Simulation summary

| Formula | Space group | Case | Method | Result | experiment |
|---|---|---|---|---|---|
| Cs₂SeI₄ | I4/mmm, no. 139 | (001) in-plane biaxial strain of +2.4% | DFT (PBEsol) | lowest zone-center optical phonon frequency (negative if imaginary) 15.70 cm⁻¹; one-third of the trace of the high-frequency dielectric tensor 3.833; isotropically averaged refractive index n(λ → ∞) 1.958 | - |
| SrYB2O6 | R-3 | - | WC | lowest zone-center optical phonon frequency (negative if imaginary) 94.94 cm⁻¹ | - |
| Ge₄Sn₃Se₂Te₅ | R3m, no. 160 | - | PET-OMat-S (machine-learned potential) | lowest zone-center optical phonon frequency (negative if imaginary) 20.49 cm⁻¹ | - |
| FeMn3B2 | Fmm2 | +1% biaxial strain in the (001) plane | DFT (PBEsol) | lowest zone-center optical phonon frequency (negative if imaginary) 248.2 cm⁻¹ | - |
| ThSi2-type YSi₂ | - | (110) in-plane biaxial strain of +1.5% | DFT (PBEsol) | lowest zone-center optical phonon frequency (negative if imaginary) 98.27 cm⁻¹ | - |
| Sr₄PBiO | I4mm, no. 107 | - | DFT (r2SCAN) | lowest zone-center optical phonon frequency (negative if imaginary) 57.68 cm⁻¹; one-third of the trace of the high-frequency dielectric tensor 7.167; isotropically averaged refractive index n(λ → ∞) 2.677 | - |
| AgPtCuAl | Pmmm, no. 47 | - | DFT (PBEsol) | lowest zone-center optical phonon frequency (negative if imaginary) 89.12 cm⁻¹ | - |
| rhombohedral BaTiO₃ | R3m, no. 160 | - | DFT (r2SCAN) | lowest zone-center optical phonon frequency (negative if imaginary) 170.5 cm⁻¹; κ_l,avg (300 K) 7.798 W m-1 K-1; phonon thermal conductivity κ_ph in the plane normal to c at 300 K 7.932 W m-1 K-1; c-axis phonon thermal conductivity κ_ph at T = 300 K 7.528 W m-1 K-1; average κ_L at 300 K (isotopically pure) 7.830 W m-1 K-1 | BaTiO3 (P4mm): thermal conductivity = 4.8 W/(m K) (250 K), thermal conductivity = 5.5 W/(m K) (in the basal plane, 300 K, steady state), thermal conductivity = 2.7 W/(m K) (single crystal, along c, 295 K, scanning thermal microscopy) |
| SrFe₂SiP | I4mm, no. 107 | - | MACE-MPA-0 (machine-learned potential) | lowest zone-center optical phonon frequency (negative if imaginary) 141.5 cm⁻¹ | - |
| CdRhNiPb | F-43m | - | MACE-MPA-0 (machine-learned potential) | lowest zone-center optical phonon frequency (negative if imaginary) 93.17 cm⁻¹ | - |
| Te₃SeO₈ | C2, no. 5 | at 8 GPa | DFT (r2SCAN) | lowest zone-center optical phonon frequency (negative if imaginary) 66.71 cm⁻¹ | - |
| 4Ha-TaSe₂ | - | (0001) in-plane biaxial strain of -3% | r2SCAN+D3(BJ) | lowest zone-center optical phonon frequency (negative if imaginary) 14.76 cm⁻¹ | - |